Simulation summary

crystal & symmetry & case & theory & remark & result & expt. \\
\hline
SnSi$_2$Ge$_3$N$_8$ & #6 & - & DFT-PBEsol & - & static relative permittivity 11.6 & - \\
famatinite (Cu$_3$SbS$_4$) & - & +2% axial strain along [100] at fixed cross-section & SevenNet-l3i5 (machine-learned potential) & - & strain energy 2.019 meV/atom; uniaxial stress (+ tensile, − compressive) 1.621 GPa & - \\
TmOCl & #166 & - & r²SCAN+D4 & 4f levels left out & calculated energy band gap 5.02 eV & - \\
Y₂Rh₅CuB₂ & No. 127 & - & DFT-r2SCAN & - & plasma frequency ω$_p$ 4.00 eV; square root of the mean-square Fermi velocity 4.39 ×10⁵ m/s; ρλ 14.1 ×10⁻¹⁶ Ω m²; min. plasma freq. 2.91 eV; maximum plasma frequency 5.56 eV; figure of merit ρλ along the optimal transport axis 7.06 ×10⁻¹⁶ Ω m² & - \\
face-centered cubic Zr & - & - & DFT-r2SCAN & metallic, and in good metals electrons carry most of the heat & bulk/shear modulus ratio 2.69; longitudinal speed of sound 4.54 km/s; shear sound velocity 2.26 km/s; average speed of sound 2.54 km/s; Debye temp. 265 K; lower limit of lattice thermal conductivity 0.62 W/(m K) & Zr (P63/mmc): longitudinal speed of sound = 4.65 km/s (polycrystal, 293 K), mean speed of sound = 2.692 km/s (polycrystal, 298 K, Debye average of ultrasonic velocities); Zr (hexagonal, P63/mmc): transverse speed of sound = 2250 m/s (298 K); Zr (phase not stated): Debye temperature = 291 K (calorimetric, from low-temperature heat capacity) \\
MgCdZn$_2$Te$_4$ (magnesium cadmium zinc telluride) & #121 & conduction electrons & HSE06 + SOC & - & absolute Seebeck coefficient S(T = 300 K) at doping level N = 1e+18 cm⁻³ -242 uV/K; absolute Seebeck coefficient S(T = 300 K) at doping level N = 1e+19 cm⁻³ -87 uV/K; absolute Seebeck coefficient S(T = 300 K) at doping level N = 1e+20 cm⁻³ -41 uV/K & - \\
In3Al3NP5 & P3m1 & - & DFT-r2SCAN & without LO-TO splitting & highest optical phonon frequency at Γ 524 cm-1 & - \\
UPt$_2$Si$_2$ (uranium platinum silicide) & #12 & - & DFT-r2SCAN & - & electric field gradient V$_{zz}$ at Si -1.13 ×10²¹ V/m² & - \\
AgCu$_3$ intermetallic & #12 & - & DFT-r2SCAN & - & shortest bond length from Ag to its first coordination sphere 2.644 Å; longest center-to-vertex distance in the Ag coordination polyhedron 2.677 Å & - \\
Y11In6Si4 & I4/mmm & - & DFT-r2SCAN & - & density of electronic states at ε$_F$ 0.44 per eV per atom & - \\
orthorhombic Gd$_2$TiO$_5$ & - & - & DFT-r2SCAN & - & mean Gd Bader volume 14.5 Å3; mean Ti Bader volume 7.7 Å3; mean O Bader volume 14.9 Å3 & - \\
Rb$_2$ZrAs$_2$S$_6$ & #147 & - & r²SCAN+rVV10 & - & 3p orbital population per S atom (occupied states) 4.7; barycentre of the filled part of the S 3p band referenced to the valence band edge E$_v$ -1.93 eV & - \\
C$_{12}$H$_8$AgF$_6$N$_6$P & #2 & - & r²SCAN+rVV10 & - & distance to the convex hull 275 meV/atom; E$_{coh}$ per atom 4.97 eV per atom; crystal density 2.23 g/cm^3 & - \\
BaZrIr intermetallic & #129 & - & DFT-r2SCAN & - & plasma frequency ω$_p$ 2.87 eV; square root of the mean-square Fermi velocity 2.96 ×10⁵ m/s; ρλ 19.2 ×10⁻¹⁶ Ω m²; min. plasma freq. 2.45 eV; maximum plasma frequency 3.05 eV; figure of merit ρλ along the optimal transport axis 17.4 ×10⁻¹⁶ Ω m² & - \\
Mg2Mo3O8 & P63mc & - & r²SCAN+U & - & maximum thickness-shear electromechanical coupling coefficient k² 2.1 %; maximum effective transverse piezoelectric coefficient e$_{31}$,f 0.46 C m⁻²; largest energy harvesting figure of merit e$_{31}$,f²/ε 2.0 GPa & - \\
Pd$_6$PbSb (palladium lead antimonide) & #123 & - & TPSS & doubtful: it includes the strain energy of another functional's geometry & E$_f$ -0.36 eV per atom & - \\
Mg$_4$Se$_3$S & #31 & F-on-Se substitution, 4b (0.25, 0.33, 0.12) & r²SCAN+rVV10 with HSE06 band edges & - & unpaired-spin count for q = +1 0.00; unpaired-spin count for q = 0 1; unpaired-spin count for q = -1 0.00 & - \\
Sr$_3$CuFe$_2$O$_9$ (strontium copper iron oxide) & #164 & - & r²SCAN+U & - & Fe–O nearest-neighbor distance 1.88 Å; Cu–O nearest-neighbor distance 1.94 Å; Sr–O nearest-neighbor distance 2.70 Å & - \\
AuInTe$_2$ (gold indium telluride) & #60 & - & r²SCAN+rVV10 & - & E$_f$ -0.27 eV per atom & - \\
Ca$_5$CuAg$_2$ intermetallic & #55 & - & DFT-r2SCAN & - & reflectance at 450 nm 65 %; reflectance at 550 nm 76 %; reflectance at 633 nm 76 %; reflectance at 650 nm 75 % & - \\
CaMg(AsO$_4$)F & #15 & vacancy on the Mg sublattice & r²SCAN with HSE06 band edges & - & emission linewidth at 300 K for electron capture by the -1 charge state 0.78 eV & - \\
Hf$_2$ZrVN$_4$ (hafnium zirconium vanadium nitride) & #47 & - & r²SCAN+D3(BJ) & - & DOS near E$_F$ (about ±0.2 eV) 0.268 states/eV per atom; spin polarization P close to the Fermi level -5.58 %; maximum site-projected spin moment 1.931 μ_B & - \\
Ca$_5$SnSi$_2$O$_8$I$_4$ & #1 & - & DFT-r2SCAN & - & crystal density 3.92 g/cm^3; energy above the lowest-energy combination of other phases 26 meV/atom; E$_{coh}$ per atom 5.20 eV per atom & - \\
Zr3Se4 & P63/m & - & r²SCAN+rVV10 & - & average Bader charge of Zr 1.65 e; average Bader charge of Se -1.24 e & - \\
MoPd$_9$Ag$_2$ intermetallic & #123 & - & DFT-r2SCAN & - & orbital-resolved DOS at E$_F$ for Mo 4d (eV⁻¹ per Mo atom) 1.78; orbital-resolved DOS at E$_F$ for Pd 4d (eV⁻¹ per Pd atom) 0.78; orbital-resolved DOS at E$_F$ for Ag 4d (eV⁻¹ per Ag atom) 0.13 & - \\
Ca$_2$AuGe$_3$ (calcium gold germanide) & #69 & - & DFT-r2SCAN & - & V/N 22.6 Å3/atom & - \\
LuSF & #166 & - & DFT-r2SCAN & - & dimensionless Fröhlich coupling strength for electrons 2.06; polaron binding energy E$_{pol}$ (electron) 86 meV; effective mass of the electron polaron 0.88 m0; hole Fröhlich parameter α$_h$ 2.23; hole-polaron binding energy E$_b$ 94 meV; effective mass of the hole polaron 1.2 m0 & - \\
Cd$_7$ZnTe$_8$ (cadmium zinc telluride) & #216 & Bi-on-Te substitution & r²SCAN+rVV10, against HSE06's band edges & - & acceptor level above the VBM 0.71 eV; distance of the deepest charge transition level from the closer band edge 0.71 eV & - \\
wurtzite ZnPo & - & biaxially strained by +3% in the (0001) plane & PET-MAD-S 1.6 (machine-learned potential) & - & strain energy 14.37 meV/atom; mean in-plane normal stress in the tension-positive convention 2.296 GPa & - \\
CaAu$_2$Al intermetallic & #166 & - & DFT-r2SCAN & - & orbital-resolved DOS at E$_F$ for Ca 3d (eV⁻¹ per Ca atom) 0.29; orbital-resolved DOS at E$_F$ for Au 5d (eV⁻¹ per Au atom) 0.074; orbital-resolved DOS at E$_F$ for Al 3p (eV⁻¹ per Al atom) 0.72 & - \\
MgFeV(P$_2$O$_7$)$_2$ & #1 & - & r²SCAN+U & - & electric field gradient V$_{zz}$ at V 7.82 ×10²¹ V/m²; asymmetry parameter η of the V EFG tensor 0.72; V quadrupolar coupling constant C$_Q$ (absolute value) 9.84 MHz; highest V NQR frequency 1.99 MHz & - \\
SnPb$_3$ intermetallic & #59 & - & DFT (LDA) & - & calculated energy band gap 0.00 eV & - \\